Simulation summary

compound & symmetry & case & theory & V/N [Å3/atom] & experimental value \\
\hline
tetragonal Li$_2$CdPbO$_4$ & I$\bar{4}$2m & - & r²SCAN & 12.6 & - \\
Hf3TiRh4As4 & P-43m & - & SOGGA11 & 18.3 & - \\
cubic RuCuAl$_2$ & Fm$\bar{3}$m & - & MS-B86bl & 13.2 & - \\
rhombohedral CaY(BO$_3$)$_2$ & R$\bar{3}$ & - & r²SCAN & 12.3 & - \\
monoclinic La$_2$TeO$_6$ & P2$_1$/c & - & r²SCAN & 15.4 & - \\
orthorhombic Ti$_2$NbCuAl$_4$ & Pmmm & - & r²SCAN & 15.4 & - \\
Al(CO3)F & P-6 & - & r2SCAN+rVV10 & 12.2 & - \\
monoclinic NaCaSiO$_3$(OH) & P2$_1$ & - & r²SCAN & 11.6 & volume 11.62 Å³/atom (diffraction) \\
monoclinic Pt$_8$PTe$_7$ & Cm & - & r²SCAN & 23.4 & - \\
monoclinic MgVF$_6$ & C2/m & (100) biaxial strain, ε = -1% & r²SCAN & 12.9 & - \\
trigonal RhPd & P3m1 & - & LDA & 13.7 & - \\
tetragonal La$_3$Nb$_2$P$_2$N$_4$ & I4/mmm & - & r²SCAN & 17.4 & - \\
Y2CuZn & P4/mmm & - & r²SCAN & 21.7 & - \\
Cu₂HgSnSeS₂Te & Cm & - & PET-OMAD-S (machine-learned potential) & 23.6 & - \\
CsCaAlTe3 & Cmcm & - & r2SCAN+rVV10 & 37.3 & - \\
hexagonal CaAgBi & P6$_3$mc & at 2 gigapascals & vdW-DF3-opt2 & 25.2 & - \\
Ag3CuCl4 & I-42m & +3.6% biaxial strain in the (100) plane & HSE & 25.7 & - \\
BaPb4Te5 & Immm & - & r2SCAN+rVV10 & 36.0 & - \\
In2Al2NP3 & Pmm2 & -1.5% uniaxial strain along [010] & HSE & 19.7 & - \\
tetragonal BaIr$_2$Ga$_2$ & P4/nmm & - & r²SCAN & 20.1 & - \\
Ni3AgPb2Bi & Cm & - & GGA-PBEsol & 18.4 & - \\
tetragonal Zr$_2$Nb$_2$Zn & I4/mmm & - & r²SCAN & 19.2 & - \\
cubic Fr$_4$NaHg$_3$F$_{12}$ & Im$\bar{3}$m & - & r²SCAN & 19.3 & - \\
hexagonal MgScRu & P$\bar{6}$2m & - & MACE-MPA-0 (machine-learned potential) & 17.9 & - \\
hexagonal Mg$_3$RhSn$_3$ & P6$_3$/mmc & - & r²SCAN & 21.4 & - \\
rhombohedral V$_3$Mo$_2$ & R$\bar{3}$m & ε_[0001] = -0.75%, uniaxial & TM & 14.1 & - \\
Al4SiC4 & P63mc & - & r2SCANh & 11.1 & volume 11.20 Å³/atom (298 K, diffraction) \\
hexagonal CrRh$_3$ & P6$_3$/mmc & - & r²SCAN & 13.6 & - \\
orthorhombic ZrInSn & Cmcm & - & r2SCAN+SOC & 22.7 & - \\
cubic FeTaF$_6$ & Fm$\bar{3}$m & - & GGA-PBEsol & 16.2 & - \\
Ti6GeC4As & P-6m2 & - & r²SCAN & 12.2 & - \\
MgAl3As3Te & Pmn21 & - & r²SCAN & 25.4 & - \\